DFT results

When Ba(OCN)I (space group Pnma) is calculated with HSE06, the calculated band gap is 5.66 eV.

When Tb2Cu2In (space group P4/mbm) is calculated with r2SCAN, the density is 8.82 g/cm³, the energy above competing phases is -28 meV/atom and the states at Fermi level is 0.69 per eV per atom.

We ran PBE on Na2GeTeO6 (space group P-31c) and found that its net moment is 0.00 μB/atom.

We ran r2SCAN on LiAlSn (space group P6_3mc) and found that its plasmonic quality −ε1/ε2 at 250 nm is 1.70, its reflectance at 250 nm is 73 %, its transmittance of daylight through a film 10 nm thick is 9 % and its contrast of the reflectance between polarisations at 250 nm is 3 points.

When Zr6NiTe2 (space group P-62m) ((0001)-plane biaxial strain: +1.2%) is calculated with PBEsol, the strain normal to the (0001) plane is -1.000 %.

When Sc5S6 (space group C2/m) is calculated with r2SCAN, the phonon-limited resistivity at 300 K along the best direction in r2SCAN is 24.34 μΩ cm, the ratio of the highest to the lowest resistivity by direction in r2SCAN is 1.45, the phonon-limited resistivity at 77 K by Ziman's formula in r2SCAN is 3.14 μΩ cm, the rise of the phonon-limited resistivity with temperature at 300 K in r2SCAN is 0.387 % per K, the Drude lifetime of the electrons at 300 K in r2SCAN is 9.3 fs and the plasma energy in r2SCAN is 4.23 eV.

When AuInBi (space group P4/nmm) is calculated with PBEsol, the volume is 25.8 Å³/atom.

We ran r²SCAN+U on spinel zinc manganite and found that its density is 5.24 g/cm³. As measured, ZnMn2O4 (I41/amd) has a density of 5.2 g/cm³ (hetaerolite).

When Ti2Ag2In (space group I4/mmm) is calculated with r2SCAN, the density is 7.84 g/cm³, the energy above competing phases is 47 meV/atom, the cohesive energy is 3.58 eV/atom and the states at Fermi level is 0.57 per eV per atom.

When MgZnO2 (space group R-3m) ((0001)-plane biaxial strain: +1.5%) is calculated with LDA, the volume is 9.4 Å³/atom.

When fluorite thorium oxide is calculated with HSE06, the calculated band gap is 6.13 eV. As measured, it has a band gap of 6.0 eV (fluorite).

We ran a learned potential, harmonic, on a structure that the potential relaxed and DFT didn't on Na2BaSnS4 (space group I-42m) and found that its lowest optical phonon at Γ (negative if imaginary) by a learned potential is 73 cm⁻¹, its highest phonon at Γ without the LO shift by a learned potential is 360 cm⁻¹, its lowest phonon among the waves that double the cell (negative if imaginary) by a learned potential is -30 cm⁻¹, its most imaginary phonon (negative, or 0 if there is none) by a learned potential is -30 cm⁻¹ and its top of the phonon spectrum by a learned potential is 390 cm⁻¹.